Calculated properties

Task: estimate the HSE result for GeLiTb (space group #189) (remark: 4f levels left out).
Answer: calculated band gap 0.0 eV

Q: What does r²SCAN+rVV10 give for aluminum on the lead site in PbPdTi (space group #216) (1 in 8) (remark: doubtful)?
A: The net μ_spin per cell is 0.000 μ_B and the largest single-site spin moment (m_max) is 0.000 μ_B.

Task: estimate the r²SCAN result for the (0 1 1) surface of AlGaSn2Sr3 (space group #44) (Sr termination above Sn and Al).
Answer: WF 2.6 eV

Q: What does r²SCAN and r²SCAN+rVV10 give for AgAlGeSe4 (space group #82)?
A: The ε(0) is 9.

Task: estimate the HSE result for NiAs-type PtSn.
Answer: mean atomic volume 20 Å³/atom
In the lab, it shows a volume of 19.81 Å³/atom (diffraction).

Q: What does r²SCAN with HSE06 band edges give for Ba vacancy in Ba4Nb2O9 (space group P63/m) (site 4f at 1/3 2/3 0.14) (remark: further charges may be stable)?
A: The (2+/0) defect level above the top of the valence band is 0.95 eV, the (2+/0) defect level below the bottom of the conduction band is 4.21 eV, the (0/2-) defect level above the top of the valence band is 1.50 eV and the (0/2-) defect level below the bottom of the conduction band is 3.66 eV.

Task: estimate the r²SCAN+D3(BJ) result for Hf2SnS3Se3 (space group P3m1) (+3% biaxial strain in the (0001) plane).
Answer: lowest zone-centre optic mode frequency (negative when imaginary) 17.91 cm⁻¹

Q: What does r²SCAN give for RbCuHfSe2S (space group Cmcm)?
A: The occupied Se 4p band centre relative to the VBM is -3.07 eV, the S 3p electron count per atom (filled states) is 4.9 and the occupied S 3p band centre relative to the VBM is -3.79 eV.

Q: What does GGA-PBEsol give for TiNiAs (space group P63/mmc)?
A: The lowest zone-centre optic mode frequency (negative when imaginary) is -117.4 cm⁻¹.

Q: What does r²SCAN give for the (01-12) surface of Na2O11Sb4 (space group #167)?
A: The surface IP is 6.5 eV.

Task: estimate the r²SCAN + spin-orbit coupling result for negative charge carriers (e⁻) in BiSSbTe2 (space group #160) (remark: The undoped crystal's own electrons and holes change the coefficient by 10 μV/K or more up to 10¹⁸ per cm³ at 300 K, up to 10¹⁹ at 600 K and up to 10¹⁹ at 900 K, and the second set's often at heavier doping and lower temperature too. Those values hang on the gap, and on giving electrons and holes the same relaxation time. r2SCAN usually makes a gap too narrow. HSE06 gives these bands a gap of 0.05 eV).
Answer: peak thermoelectric power factor per relaxation time at 600 K for a thermopower magnitude of 100 μV/K or more 7.9 ×10¹⁰ W/(m K² s) and peak thermoelectric power factor per relaxation time at 900 K for a thermopower magnitude of 100 μV/K or more 18 ×10¹⁰ W/(m K² s)

Q: What does HSE give for FMo2O7Tm (space group #13) (remark: 4f levels left out)?
A: The calculated band gap is 4.4 eV.

Task: estimate the r²SCAN result for Ba8IrSr6 (space group #148).
Answer: mean atomic volume 59 Å³/atom

Task: estimate the GGA-PBEsol result for EuLaPo2 (space group #123) (+1.5% shear strain between [001] and [100]).
Answer: lowest zone-centre optic mode frequency (negative when imaginary) 37.12 cm⁻¹

Q: What does GGA-PBEsol give for L10 FeNi (space group P4/mmm) (+2.4% uniaxial strain along [001], other dimensions held)?
A: The N(E) within ~0.2 eV of E_F is 0.644 states/eV per atom, the avg. Fermi velocity v_F is 4.454 10⁵ m/s, the electron spin polarization in an energy window around E_F is -36.19 %, the largest single-site spin moment (m_max) is 2.588 μ_B, the energy difference ΔE with respect to the unstrained lattice is 5.828 meV per atom and the axial stress under uniaxial loading (tensile positive) is 7.508 GPa.
When unstrained Fe0.5Ni0.5 (alloy, Fm-3m) is measured, the ordered moment is 2.54 μB (single crystal, for Fe, 300 K, disordered, neutron scattering).

Q: What does r²SCAN give for BaGe2NiRh (space group #119)?
A: The bare plasma frequency ω_pl is 3.38 eV, the root-mean-square Fermi velocity is 3.79 ×10⁵ m/s, the ρλ is 17.6 ×10⁻¹⁶ Ω m², the lowest Drude plasma frequency is 1.99 eV, the maximum Drude plasma frequency is 3.90 eV and the resistivity–mean free path product along the best axis is 13.4 ×10⁻¹⁶ Ω m².